First-principles data

C20H13N3S (P-1) was studied in r2SCAN+rVV10, where its average C Bader charge equals 0.14 e, its average H Bader charge equals 0.07 e, its average N Bader charge equals -1.29 e and its average S Bader charge equals 0.18 e.
herzenbergite (tin(II) sulfide) was studied in DFT-r2SCAN (remark: doubtful: it includes the strain energy of another functional's geometry), where its heat of formation equals -0.5 eV/atom. Experimentally, it has a formation enthalpy of -0.52 eV per atom.
RbNaLiBr3 (C2/m) was studied in r2SCAN+rVV10, where its average volume per atom equals 30 Å³/atom.
Within DFT-r2SCAN, the Si (110)/ZrH interface is found to have an interfacial energy σ of -0.21 J/m².